DFT results

Compound	Space group	Case	Method	Remark	low-frequency dielectric constant	measured
NaY2CuS4	Cmcm, #63	-	DFT-PBEsol	doubtful	20.0	-
NaCaSbO4	Pmc21	-	DFT-r2SCAN	-	10.0	-
NaBCl4	I-42m	-	DFT-r2SCAN	-	7.6	-
ordered CuCl0.5I0.5	P4mm, #99	-	PBE+D3(BJ)	doubtful	11.0	-
scheelite-type calcium molybdenum oxide	-	-	DFT-r2SCAN	-	10.9	static permittivity = 9.5 (scheelite, ceramic, microwave, 2% Mo excess, sintered at 1000 C)
ordered Al0.5Ga0.5N	P4/mmm, #123	-0.5% strain applied along the [110] axis	DFT-PBEsol	-	30.3	-
RbBiTi2O6	Amm2, #38	-	DFT (LDA)	-	27.1	-
rock-salt SrS	Fm-3m	+4.5% biaxial strain in the (111) plane	DFT-PBEsol	-	13.1	unstrained SrS (Fm-3m): static permittivity = 9.4
Rb3TbF6	R3, #146	-	DFT-r2SCAN	-	6.8	-
ZrSnGeSiO8	Pm, #6	-	DFT-PBEsol	-	18.2	-
1T-zirconium(IV) sulfide	-	-	r2SCAN+rVV10	-	30.0	static permittivity = 34.5 (CdI2 type, in the basal plane, 298 K, from oscillator fit to reflectance, infrared reflectance)
Mg2SnSiN4	P21, #4	-	DFT-r2SCAN	-	9.3	-
SrBiO2Cl	Cmcm, #63	-	DFT-r2SCAN	-	13.9	-
antifluorite Rb2S	Fm-3m	at 6 GPa	DFT-PBEsol	-	5.1	-
CsLuCdTe3	Cmcm, #63	-	r2SCAN+rVV10	-	11.7	-
Sn3SiO8	Immm	-	DFT-PBEsol	-	14.7	-
ordered Sr0.5Ca0.5F2	P4/mmm, #123	-	DFT-PBE	-	8.5	-
HgTi(BO3)2	R-3, #148	-	r2SCAN+D4	-	18.5	-
TlAcSe2	P63/mmc	-	DFT-r2SCAN	-	19.8	-
BaNb2O6	R3m	-	DFT-r2SCAN	-	61.0	BaNb2O6 (orthorhombic): static permittivity = 30 (ceramic, at microwave frequencies)
ordered Sc0.25Al0.75N	Pm-3m, #221	-	DFT-r2SCAN	-	34.3	Sc0.25Al0.75N (wurtzite, P63mc): static permittivity = 12.5 (film, along c, impedance spectroscopy)
zirconium molybdenum phosphate	Pbcn, #60	-	DFT-r2SCAN	-	9.4	-
Hg2Ta2O7	Fd-3m, #227	-	DFT-r2SCAN	-	119.6	-
YScInN3	I4mm, #107	-	DFT-PBE	doubtful	101.2	-